Calculated properties

According to DFT (PBEsol), rocksalt PbSe has a mean linear thermal expansion coefficient at 300 K of 18.21 10⁻⁶/K, a mean Grüneisen parameter at 300 K of 2.051, a heat capacity at constant pressure at 300 K of 50.78 J/(mol K) and an entropy at 298.15 K of 100.46 J/(mol K). Experimentally, PbSe (Fm-3m) has a linear thermal expansion coefficient of 19.4 10⁻⁶/K (298 K), a Grüneisen parameter of 2 (powder, 298 K, thermodynamic), a heat capacity of 50.2 J/(mol K) and a standard entropy of 102.5 J/(mol K) (clausthalite, 298.15 K).